Simulation summary

Ta2NbSi6 (C222); PET-OMat-S (machine-learned potential); G_Hill 129.1 GPa; Young's modulus (Voigt–Reuss–Hill average) 312.0 GPa; Poisson's ratio (Voigt–Reuss–Hill average) 0.209; longitudinal wave speed c_L in a polycrystal 6.700 km/s; v_t (polycrystal) 4.065 km/s; elastic-constant Debye temperature T_D 545.6 K
Ca2MgTl4Al2 (P-1), P-1 order with 67% unlike pairs; PET-OMAD-S (machine-learned potential); G_Hill 15.98 GPa; Young's modulus (Voigt–Reuss–Hill average) 42.31 GPa; maximum zone-centre phonon frequency ω_max of the modelled cell 241.1 cm^-1; energy relative to the C2/m ordering 19.22 meV/atom; Poisson's ratio (Voigt–Reuss–Hill average) 0.324; longitudinal wave speed c_L in a polycrystal 2.892 km/s
Pd₃Pt₂Ni₃ (R3m); EAM (force field); G_Hill 56.91 GPa; Young's modulus (Voigt–Reuss–Hill average) 155.3 GPa; elastic stiffness constant C11 291.7 GPa; elastic stiffness constant C12 158.8 GPa; elastic stiffness constant C13 135.2 GPa; elastic stiffness constant C33 280.8 GPa
Hf₂MoN (Immm); PET-OMat-S (machine-learned potential); G_Hill 44.33 GPa; Young's modulus (Voigt–Reuss–Hill average) 121.9 GPa; Poisson's ratio (Voigt–Reuss–Hill average) 0.375; longitudinal wave speed c_L in a polycrystal 4.296 km/s; v_t (polycrystal) 1.919 km/s; elastic-constant Debye temperature T_D 255.3 K
ZrSSe (Pnma); PBEsol; G_Hill 35.27 GPa; Young's modulus (Voigt–Reuss–Hill average) 92.14 GPa; Poisson's ratio (Voigt–Reuss–Hill average) 0.306; longitudinal wave speed c_L in a polycrystal 4.859 km/s; v_t (polycrystal) 2.568 km/s
CdHg₂SSe₂ (Imm2); MACE-MPA-0 (machine-learned potential); G_Hill 13.05 GPa; Young's modulus (Voigt–Reuss–Hill average) 35.44 GPa; Poisson's ratio (Voigt–Reuss–Hill average) 0.358; longitudinal wave speed c_L in a polycrystal 2.984 km/s; v_t (polycrystal) 1.405 km/s; elastic-constant Debye temperature T_D 152.4 K
BaScAuTe3 (Cmcm); MACE-MPA-0 (machine-learned potential); G_Hill 16.37 GPa; Young's modulus (Voigt–Reuss–Hill average) 42.66 GPa; Poisson's ratio (Voigt–Reuss–Hill average) 0.303; longitudinal wave speed c_L in a polycrystal 2.901 km/s; v_t (polycrystal) 1.542 km/s; elastic-constant Debye temperature T_D 163.9 K
Mg₂SiGeP₄ (I-4); PET-OMat-S (machine-learned potential); G_Hill 32.71 GPa; Young's modulus (Voigt–Reuss–Hill average) 84.34 GPa; elastic stiffness constant C11 106.7 GPa; elastic stiffness constant C12 47.67 GPa; elastic stiffness constant C13 54.49 GPa; elastic stiffness constant C33 78.69 GPa
yttrium orthoaluminate (R-3c); MACE-MPA-0 (machine-learned potential); G_Hill 101.7 GPa; Young's modulus (Voigt–Reuss–Hill average) 259.5 GPa; Poisson's ratio (Voigt–Reuss–Hill average) 0.276; longitudinal wave speed c_L in a polycrystal 7.913 km/s; v_t (polycrystal) 4.404 km/s; elastic-constant Debye temperature T_D 669.4 K; vs observed: YAlO3 (Pnma): longitudinal speed of sound 8.127 km/s (isotropic value from measured K); YAlO3 (perovskite structure, Pnma): transverse speed of sound 4.57 km/s (polycrystal)
HfRuRhIn (P-43m); PBEsol; G_Hill 94.12 GPa; Young's modulus (Voigt–Reuss–Hill average) 244.6 GPa; maximum zone-centre phonon frequency ω_max of the modelled cell 224.9 cm^-1; energy relative to the F-43m ordering -8.293 meV/atom; Poisson's ratio (Voigt–Reuss–Hill average) 0.299; longitudinal wave speed c_L in a polycrystal 5.078 km/s
Nb5Ag3 (C2/m); PET-OMat-S (machine-learned potential); G_Hill 34.19 GPa; Young's modulus (Voigt–Reuss–Hill average) 94.69 GPa; Poisson's ratio (Voigt–Reuss–Hill average) 0.385; longitudinal wave speed c_L in a polycrystal 4.506 km/s; v_t (polycrystal) 1.950 km/s; elastic-constant Debye temperature T_D 249.4 K
Ac2SiCl2 (P-3m1); SevenNet-0+D3(BJ) (machine-learned potential); G_Hill 16.53 GPa; Young's modulus (Voigt–Reuss–Hill average) 44.60 GPa; elastic stiffness constant C11 63.08 GPa; elastic stiffness constant C12 42.93 GPa; elastic stiffness constant C13 38.88 GPa; elastic stiffness constant C33 75.70 GPa
Sc₄PTe₄ (C2/m); PET-MAD-S 1.6 (machine-learned potential); G_Hill 37.45 GPa; Young's modulus (Voigt–Reuss–Hill average) 90.08 GPa; Poisson's ratio (Voigt–Reuss–Hill average) 0.203; longitudinal wave speed c_L in a polycrystal 4.437 km/s; v_t (polycrystal) 2.710 km/s; elastic-constant Debye temperature T_D 300.4 K
Mn5Co6In (Cmmm); SevenNet-l3i5 (machine-learned potential); G_Hill 75.07 GPa; Young's modulus (Voigt–Reuss–Hill average) 185.6 GPa; Poisson's ratio (Voigt–Reuss–Hill average) 0.236; longitudinal wave speed c_L in a polycrystal 5.151 km/s; v_t (polycrystal) 3.026 km/s; elastic-constant Debye temperature T_D 429.8 K
PbZnSSe (P2/m); PET-OMAD-S (machine-learned potential); G_Hill 25.82 GPa; Young's modulus (Voigt–Reuss–Hill average) 67.63 GPa; Poisson's ratio (Voigt–Reuss–Hill average) 0.309; longitudinal wave speed c_L in a polycrystal 3.641 km/s; v_t (polycrystal) 1.913 km/s; elastic-constant Debye temperature T_D 225.4 K
Ti₃NbCo₂ (P4/mmm); PET-OMat-S (machine-learned potential); G_Hill 43.47 GPa; Young's modulus (Voigt–Reuss–Hill average) 118.9 GPa; elastic stiffness constant C11 200.9 GPa; elastic stiffness constant C12 149.3 GPa; elastic stiffness constant C13 117.2 GPa; elastic stiffness constant C33 184.8 GPa
BaSrHf₂O₆ (Fm-3m); SevenNet-l3i5 (machine-learned potential); G_Hill 97.89 GPa; Young's modulus (Voigt–Reuss–Hill average) 244.2 GPa; elastic stiffness constant C11 322.5 GPa; elastic stiffness constant C12 80.02 GPa; elastic stiffness constant C44 84.81 GPa; Poisson's ratio (Voigt–Reuss–Hill average) 0.247
gallium(II) sulfide (Cm); rVV10; G_Hill 20.93 GPa; Young's modulus (Voigt–Reuss–Hill average) 52.48 GPa; Poisson's ratio (Voigt–Reuss–Hill average) 0.254
LaAg₅ (F-43m); PET-OMat-S (machine-learned potential); G_Hill 20.42 GPa; Young's modulus (Voigt–Reuss–Hill average) 56.09 GPa; elastic stiffness constant C11 98.15 GPa; elastic stiffness constant C12 61.67 GPa; elastic stiffness constant C44 22.02 GPa; Poisson's ratio (Voigt–Reuss–Hill average) 0.373
ordered In₀.₅Al₀.₅Se (R3m); PBEsol; G_Hill 29.53 GPa; Young's modulus (Voigt–Reuss–Hill average) 74.39 GPa; elastic stiffness constant C11 93.22 GPa; elastic stiffness constant C12 33.25 GPa; elastic stiffness constant C13 29.59 GPa; elastic stiffness constant C33 92.96 GPa
CaMg₂P₂O₈ (P-3); MACE-MPA-0 (machine-learned potential); G_Hill 31.06 GPa; Young's modulus (Voigt–Reuss–Hill average) 82.36 GPa; elastic stiffness constant C11 128.7 GPa; elastic stiffness constant C12 54.07 GPa; elastic stiffness constant C13 55.46 GPa; elastic stiffness constant C33 121.5 GPa
HgCdSTe (R3m); PBEsol; G_Hill 14.25 GPa; Young's modulus (Voigt–Reuss–Hill average) 38.90 GPa; elastic stiffness constant C11 70.15 GPa; elastic stiffness constant C12 36.18 GPa; elastic stiffness constant C13 34.29 GPa; elastic stiffness constant C33 80.87 GPa
HfRuGa₅ (P4/mmm); HSE06; G_Hill 52.63 GPa; Young's modulus (Voigt–Reuss–Hill average) 137.9 GPa; elastic stiffness constant C11 207.5 GPa; elastic stiffness constant C12 42.50 GPa; elastic stiffness constant C13 100.8 GPa; elastic stiffness constant C33 196.8 GPa
GaB₂NP₂ (P3m1); SevenNet-0 (machine-learned potential); G_Hill 42.26 GPa; Young's modulus (Voigt–Reuss–Hill average) 113.6 GPa; elastic stiffness constant C11 200.1 GPa; elastic stiffness constant C12 95.77 GPa; elastic stiffness constant C13 80.57 GPa; elastic stiffness constant C33 183.8 GPa
MgHgSi2As4 (Aem2); PET-OMAD-S (machine-learned potential); G_Hill 25.76 GPa; Young's modulus (Voigt–Reuss–Hill average) 67.45 GPa; maximum zone-centre phonon frequency ω_max of the modelled cell 402.1 cm^-1; energy relative to the I-4 ordering 30.27 meV/atom; Poisson's ratio (Voigt–Reuss–Hill average) 0.309; longitudinal wave speed c_L in a polycrystal 4.278 km/s
Sc5Ag4Al (P4/mmm); PET-OMat-S (machine-learned potential); G_Hill 26.41 GPa; Young's modulus (Voigt–Reuss–Hill average) 71.16 GPa; elastic stiffness constant C11 92.26 GPa; elastic stiffness constant C12 70.19 GPa; elastic stiffness constant C13 70.86 GPa; elastic stiffness constant C33 89.38 GPa
Mg₆Co₂Ag (P-3m1); MACE-MPA-0 (machine-learned potential); G_Hill 21.89 GPa; Young's modulus (Voigt–Reuss–Hill average) 58.49 GPa; elastic stiffness constant C11 103.3 GPa; elastic stiffness constant C12 44.85 GPa; elastic stiffness constant C13 29.16 GPa; elastic stiffness constant C33 121.3 GPa
chalcopyrite CdGeP2 (I-42d); PET-OMAD-S (machine-learned potential); G_Hill 33.28 GPa; Young's modulus (Voigt–Reuss–Hill average) 86.46 GPa; elastic stiffness constant C11 105.4 GPa; elastic stiffness constant C12 58.05 GPa; elastic stiffness constant C13 56.42 GPa; elastic stiffness constant C33 94.34 GPa
MoW₆ (C2/m); GFN1-xTB (tight binding); G_Hill 127.4 GPa; Young's modulus (Voigt–Reuss–Hill average) 326.2 GPa; Poisson's ratio (Voigt–Reuss–Hill average) 0.281; longitudinal wave speed c_L in a polycrystal 5.034 km/s; v_t (polycrystal) 2.779 km/s; elastic-constant Debye temperature T_D 356.9 K
A15 V₃Au (Pm-3n); PET-OMAD-S (machine-learned potential); G_Hill 69.93 GPa; Young's modulus (Voigt–Reuss–Hill average) 187.4 GPa; elastic stiffness constant C11 340.1 GPa; elastic stiffness constant C12 123.0 GPa; elastic stiffness constant C44 51.72 GPa; Poisson's ratio (Voigt–Reuss–Hill average) 0.340
NbP4 (C2/c); PET-OMAD-S (machine-learned potential); G_Hill 80.14 GPa; Young's modulus (Voigt–Reuss–Hill average) 197.8 GPa; maximum zone-centre phonon frequency ω_max of the modelled cell 484.8 cm^-1; Poisson's ratio (Voigt–Reuss–Hill average) 0.234; longitudinal wave speed c_L in a polycrystal 7.389 km/s; v_t (polycrystal) 4.353 km/s
LuAl₃O₆ (R3); MACE-MPA-0 (machine-learned potential); G_Hill 101.2 GPa; Young's modulus (Voigt–Reuss–Hill average) 258.2 GPa; elastic stiffness constant C11 368.8 GPa; elastic stiffness constant C12 161.2 GPa; elastic stiffness constant C13 97.53 GPa; elastic stiffness constant C33 303.0 GPa